Computed values

tetragonal Ag$_5$Cu$_3$ in P4/mmm; r2SCAN; unit-cell edge length a: 2.871 Å; c: 14.66 Å; mass density: 10.03 g/cc; mean NN distance: 2.671 Å; minimum distance from Ag to its nearest neighbors: 2.691 Å; d$_{max}$ from Ag to its first coordination shell: 3.153 Å
monoclinic Ca$_3$Sn$_2$PbTe$_6$ in C2/m, (001) plane strained biaxially by +1%; HSE06; unit-cell edge length a: 14.47 Å; lattice constant b: 6.463 Å; c: 9.000 Å; mass density: 5.535 g/cc; mean NN distance: 3.186 Å; minimum distance from Te to its nearest neighbors: 3.158 Å
Sr3Ir4Ga4 in I-42m, Sn substituting for Ga, 1 in 12; r2SCAN; unit-cell edge length a: 7.783 Å; c: 7.786 Å; average bond length at the dopant site (4 nearest neighbors): 2.643 Å; lattice volume change on a per-atom basis: 1.274 %
B<sub>6</sub>C in R-3m, No. 166, zinc atom occupying a boron lattice site (next to 1 C), 1 of 48 replaced; r2SCAN; unit-cell edge length a: 5.565 Å; c: 12.31 Å; average distance from the impurity site to its closest neighbour: 1.877 Å; lattice volume change on a per-atom basis: 1.291 %
monoclinic Nb$_2$W$_2$S$_5$Se$_3$ in Cm; r2SCAN+rVV10; unit-cell edge length a: 25.78 Å; lattice constant b: 3.304 Å; c: 5.721 Å
rhombohedral ScZn$_2$SbO$_6$ in R3; r2SCAN; unit-cell edge length a: 5.230 Å; c: 14.04 Å; mass density: 5.894 g/cc; mean NN distance: 1.990 Å; minimum distance from Sc to its nearest neighbors: 2.066 Å; d$_{max}$ from Sc to its first coordination shell: 2.158 Å
Os2Si3 in Pbcn; r2SCAN; unit-cell edge length a: 11.188 Å; lattice constant b: 8.963 Å; c: 5.591 Å; vs experimental value: a = 11.094, b = 8.927, c = 5.551 Å (diffraction, on the paper's own axes)
L21 Zr$_2$TiAl, Sc-for-Zr substitution (Sc$_{\mathrm{Zr}}$), site fraction 1/16; r2SCAN; unit-cell edge length a: 6.859 Å; average bond length at the dopant site (8 nearest neighbors): 2.987 Å; lattice volume change on a per-atom basis: 0.073 %
monoclinic BaCuB$_2$O$_5$ in C2; r2SCAN+D4; unit-cell edge length a: 6.473 Å; lattice constant b: 9.147 Å; c: 3.981 Å; ∠(a, c): 96.15 °; vs experimental value: a = 6.485, b = 9.165, c = 3.971 Å (on the paper's own axes)
tetragonal LaAu$_2$ZnGa in I-4m2, Ag-for-Au substitution (Ag$_{\mathrm{Au}}$), site fraction 1/10; r2SCAN; unit-cell edge length a: 4.362 Å; c: 11.05 Å; average bond length at the dopant site (5 nearest neighbors): 2.613 Å; lattice volume change on a per-atom basis: 0.063 %
NbWGe2Si2 in C2/m; r2SCAN; unit-cell edge length a: 8.765 Å; lattice constant b: 3.299 Å; c: 6.609 Å; mass density: 8.950 g/cc; mean NN distance: 2.668 Å; ∠(a, c) of the conventional cell: 111.8 °
DyFeO3 in Pnma; BLYP; unit-cell edge length a: 5.713 Å; lattice constant b: 7.733 Å; c: 5.344 Å; vs experimental value: a = 5.596, b = 7.629, c = 5.301 Å (293 K, diffraction, on the paper's own axes)
monoclinic LaAuSe$_2$ in C2/m, (001) plane strained biaxially by -3%; r2SCAN; unit-cell edge length a: 7.462 Å; lattice constant b: 4.699 Å; c: 7.091 Å; mass density: 6.929 g/cc; mean NN distance: 2.565 Å; minimum distance from Se to its nearest neighbors: 2.419 Å
D03 Mg$_3$Tb; PBEsol; unit-cell edge length a: 7.269 Å; mass density: 4.010 g/cc; mean NN distance: 3.147 Å; shortest interatomic contact: 3.147 Å; vs experimental value: a = 7.3 Å (BiF3 type, Mg-rich composition, about 22 at.% Tb)
tetragonal La$_2$O$_2$Te in I4/mmm, +0.75% axial strain in the [110] direction; r2SCAN; unit-cell edge length a: 4.140 Å; c: 13.12 Å; mass density: 6.462 g/cc; mean NN distance: 2.627 Å; minimum distance from Te to its nearest neighbors: 3.586 Å; d$_{max}$ from Te to its first coordination shell: 4.467 Å; vs experimental value: unstrained La2O2Te (I4/mmm): a = 4.113, c = 13.08 Å (diffraction)
tetragonal SiSe$_2$ in I-42d, P = 6 GPa; HSE06; unit-cell edge length a: 5.314 Å; c: 9.418 Å; mass density: 4.647 g/cc; mean NN distance: 2.256 Å; mean Se-site bond distance (CN = 2): 2.256 Å; vs experimental value: SiSe2 (Ibam) at ambient pressure: density = 3.65 g/cm³